Computed values

1. SrLaB12 [Fm-3m]: r²SCAN volume 10.3 A^3/atom
2. TiV3Ga2C2 [P3m1]: r²SCAN volume 12.2 A^3/atom
3. Ag3MoO3F3 [R3]: r²SCAN volume 13.9 A^3/atom
4. MgS [I4cm]: r²SCAN volume 25.4 A^3/atom; vs measured: MgS (Fm-3m): volume = 17.61 Å³/atom (diffraction)
5. ordered CdTe0.25S0.75 [Pmn21]: r2SCAN+rVV10 volume 27.2 A^3/atom
6. TiCr2Ir3 [P4/mmm]: r²SCAN volume 13.7 A^3/atom
7. Pb2IrBiO6 [R-3]: HSEsol volume 14.0 A^3/atom
8. ZrTaRh2 [P4/mmm]: optB88-vdW volume 16.9 A^3/atom
9. Nb3GaN [Cmcm], +0.8% isotropic strain within the (001) plane: MACE-MPA-0 (machine-learned potential) volume 14.6 A^3/atom
10. RuZn3 [I4/mmm]: r²SCAN volume 13.6 A^3/atom
11. CuZnO(AsO4) [Pnnm]: r²SCAN volume 13.3 A^3/atom
12. Ti2VPt [P4/mmm]: r²SCAN volume 15.1 A^3/atom
13. Ti4Al2CN [P-31m]: GGA-PBEsol volume 13.3 A^3/atom
14. KSr2UO5 [Immm]: r2SCAN+U volume 17.9 A^3/atom
15. ordered Ba0.5Ca0.5SnO3 [R32]: rigid-ion Morse (force field) volume 13.4 A^3/atom
16. Sc2TiZnC [P4/mmm]: r²SCAN volume 16.7 A^3/atom
17. HgZn2Se3 [Cc]: r²SCAN volume 24.7 A^3/atom
18. heazlewoodite (Ni3S2): BEEF-vdW volume 13.8 A^3/atom; vs measured: volume = 13.50 Å³/atom (diffraction)
19. Al2GaB2P5 [Cm]: LDA volume 16.1 A^3/atom
20. Sr2Ag2ZrSe4S [Cm]: SevenNet-0 (machine-learned potential) volume 25.4 A^3/atom
21. YRhAuCd [Pmmm]: r²SCAN volume 19.3 A^3/atom
22. K2SrCd2S4 [C2/m]: MACE-MPA-0 (machine-learned potential) volume 28.6 A^3/atom
23. Nb3Se4 [C2/m]: r²SCAN volume 20.5 A^3/atom; vs measured: Nb3Se4 (P63/m): volume = 21.48 Å³/atom (diffraction)
24. SrCdH4F8 [F222]: GGA-PBEsol volume 11.3 A^3/atom
25. CaBiAsO6 [P312], -0.5% isotropic strain within the (11-20) plane: r²SCAN volume 13.0 A^3/atom
26. Au2Ag3 [Immm]: EAM (force field) volume 16.8 A^3/atom
27. SrCaMo2O8 [I-4], 1 + 1 superlattice: PET-OMAD-S+D3(BJ) (machine-learned potential) volume 13.2 A^3/atom
28. HfIrRhSn [I-4m2]: PET-OMAD-S (machine-learned potential) volume 16.5 A^3/atom
29. Rb3RhH6 [Fm-3m], -0.8% uniaxial strain along [110]: GGA-PBEsol volume 15.9 A^3/atom
30. Hf6CoGa2 [P-62m], 16 GPa: OFR2 volume 16.8 A^3/atom
31. CrP2O6 [C2/c]: r2SCAN+U volume 11.9 A^3/atom
32. ScIr2Al3 [P6/mmm]: r²SCAN volume 16.2 A^3/atom